Mg2CdZnSe4 in I-42m, Li on Cd's site, in the growth that favours it most
functional: r2SCAN+rVV10 with HSE06 band edges
remark: further charges may be stable
formation energy with Fermi level at valence band top (charge +1): 1.45 eV
formation energy with Fermi level at valence band top (charge 0): 1.05 eV
formation energy with Fermi level at valence band top (charge -1): 1.67 eV

LiSr2AgAs2 in P-6m2
functional: AM05
remark: doubtful: the gap is so narrow that the bands may be inverted
mean electron mass: 0.03 m_e

Ni(111)/BaF2(111)
functional: r2SCAN+rVV10
remark: this method failed a lab check: a work of adhesion's change between two substrates
work of separation: 0.58 J/m²
work of adhesion (at most twice the metal's surface energy): 0.58 J/m²
contact angle: 140 degrees

thulium uranium oxide Tm6UO12 in R-3, rhombohedral, U-on-Tm antisite defect, in the growth limit that most favours this defect
functional: r2SCAN with HSE06 band edges
remark: further charges may be stable
formation energy with Fermi level at valence band top (charge +3): -7.55 eV
formation energy with Fermi level at valence band top (charge +2): -5.92 eV
formation energy with Fermi level at valence band top (charge +1): -2.70 eV

KDySiS4 in P2_1, monoclinic
functional: r²SCAN
field gradient Vzz (K): 0.87 ×10²¹ V/m²
field gradient's asymmetry (K): 0.42
quadrupole coupling size (K): 1.27 MHz
highest NQR line (K): 0.653 MHz
field gradient Vzz (Si): -1.09 ×10²¹ V/m²
field gradient's asymmetry (Si): 0.61

zinc cobalt fluoride ZnCoF5 in P-1, triclinic
functional: r2SCAN+U
Neel temperature: 23 K
mean field temperature: 65 K
Curie Weiss temperature: -85 K
magnon bandwidth: 9.9 meV
fastest magnon speed: 4.7 km/s
slowest magnon speed: 0.59 km/s

Mn3Ni2RhAs3 in Amm2
functional: r²SCAN
log moment slope with log volume: 0.59
hydrostatic bulk modulus: 129 GPa

hexagonal Laves phase YOs2
functional: r2SCAN+D3
energy of formation: -0.33 eV/atom
experiment: formation enthalpy -74.4 kJ/mol, or -0.257 eV/atom (powder, direct synthesis calorimetry at 1473 K)